Computed values

r²SCAN+rVV10 gives Rb2TiI4Br2 (C2/m) a field gradient Vzz (Br) of 17.3 ×10²¹ V/m², a field gradient's asymmetry (Br) of 0.25, a quadrupole coupling size (Br) of 129 MHz and a highest NQR line (Br) of 65.3 MHz. r²SCAN gives LiPd2Be13B2 (Amm2) a density of 3.85 g/cm³, a cohesive energy of 4.17 eV/atom and a states at Fermi level of 0.156 per eV per atom. rVV10 gives TiAsSe$_4$ (P2/m) a computed band gap of 0.00 eV. r²SCAN+rVV10 predicts that CsPbGaTe$_3$ (Cmcm) has a volume of 37.9 Å³ per atom. r²SCAN gives CaMg$_5$Ag$_2$ (Immm) a unscreened plasma energy of free electrons of 6.30 eV, a least unscreened plasma energy over polarisations of 5.93 eV, a lowest plasmon of 9.66 eV, a plasmonic quality −ε1/ε2 at 633 nm of 1.8, a sunlight absorbed by an opaque piece of 17 % and a daylight through a 10 nm film of 34 %. r²SCAN with HSE06 band edges predicts that cobalt incorporated on the zinc sublattice (Co$_\text{Zn}$) in double perovskite Ba$_2$ZnMoO$_6$ (remark: further charges may be stable) has a transition level above valence band (+3/+2) of 1.48 eV, a transition level below conduction band (+3/+2) of 2.14 eV, a transition level above valence band (+2/+1) of 1.70 eV, a transition level below conduction band (+2/+1) of 1.92 eV, a transition level above valence band (+1/0) of 2.04 eV and a transition level below conduction band (+1/0) of 1.59 eV. HSE06 predicts that C$_{18}$H$_{12}$FNO$_3$ (P$\bar{1}$) has a computed least direct gap of 2.02 eV and a computed band gap with spin-orbit coupling of 1.96 eV. r²SCAN gives FeNi$_{12}$Ga$_3$ (P4/mmm) a net magnetic moment of 0.51 μB per atom. HSE06 + SOC gives electrons in the conduction band of CdSiAsP (I2$_1$2$_1$2$_1$) a Seebeck coefficient at 300 K (doping 1e+18 per cm³) of -356 μV/K, a Seebeck coefficient at 300 K (doping 1e+19 per cm³) of -180 μV/K, a Seebeck coefficient at 300 K (doping 1e+20 per cm³) of -87 μV/K and a Seebeck coefficient at 300 K (doping 1e+21 per cm³) of -38 μV/K. sX-LDA gives BeZn$_4$S$_5$ (I$\bar{4}$m2) a computed smallest direct gap of 3.547 eV and a hole mass (harmonic mean over directions) of 0.440 m_e. r²SCAN + SOC gives CoPt$_3$ (P4/mmm) a magnetic anisotropy constant of 3.19 MJ/m³, a magnetic anisotropy field of 13 T, a magnetic hardness parameter of 3.23, a bound on the energy product of 76 kJ/m³ and a spin magnetisation of 0.62 T. Measurements on Co0.25Pt0.75 (alloy, disordered fcc, Fm-3m) find a magnetic anisotropy constant of 0.25 MJ/m³ (perpendicular anisotropy energy, (111)-textured 200 Å-class film grown at 200 °C on Pt underlayer). Measurements on CoPt3 (Pm-3m) find a saturation magnetisation of 0.377 T. r²SCAN predicts that CoIrP (F-43m) has a states at Fermi level with spin-orbit coupling of 0.35 per eV per atom and a cohesive energy with spin-orbit coupling of 5.26 eV/atom. r²SCAN gives TiVB$_2$ (Amm2) a shear modulus of 215 GPa and a Young's modulus of 500 GPa. r²SCAN+rVV10 with HSE06 band edges gives In vacancy in Ag2In2Se3S (C2) (remark: further charges may be stable) a unpaired electrons (charge 0) of 1, a unpaired electrons (charge -1) of 0.00 and a unpaired electrons (charge -3) of 0.00. r²SCAN predicts that Y$_3$PN$_5$ (I4/mcm) has a permittivity at 633 nm (ε1) of 3.5 and a permittivity at 633 nm (ε2) of 0.95. r²SCAN+D3(BJ) predicts that C$_6$H$_{14}$As$_4$O$_4$Te$_2$ (P$\bar{1}$) has a computed band gap of 0.73 eV. r²SCAN predicts that BaPbHf$_2$O$_6$ (Imm2) has a hole mass (harmonic mean over directions) of 1.195 m_e. PBEsol gives Be$_2$SnZn$_2$Te$_5$ (Imm2) (remark: doubtful) a mean electronic relative permittivity of 11.25 and a long-wavelength refractive index (mean over directions) of 3.354. r²SCAN gives Hf$_3$O (R$\bar{3}$c) a formation energy of -1.46 eV per atom. r²SCAN predicts that Ag$_6$GeO$_4$(SO$_4$) (I4$_1$/amd) has an elastic constant (C11) of 97.6 GPa, an elastic constant (C12) of 68.5 GPa, an elastic constant (C13) of 70.2 GPa, an elastic constant (C33) of 109 GPa, an elastic constant (C44) of 26.5 GPa and an elastic constant (C66) of 24.8 GPa. r²SCAN+rVV10 predicts that MgMn3Se4 (Pmn21) (at 300 K) has a cubic forces at classical thermal displacements percent of harmonic of 23, a four phonon percent of heat carrying phonons scattering of 28 and a tunnelling percent of conductivity of 3. HSE06 gives RbTbP$_4$O$_{12}$ (P2$_1$/c) (remark: 4f levels left out) a computed least direct gap of 7.57 eV. r²SCAN gives KSr(CO3)F (P-6m2) a volume of 16.0 Å³ per atom. Experimentally, it has a volume of 16.07 Å³/atom (293 K, diffraction). r²SCAN+rVV10 predicts that the La$_3$Te$_4$ (211) surface (I$\bar{4}$3d) (Te-terminated, with Te and La beneath) has a work function of 4.10 eV.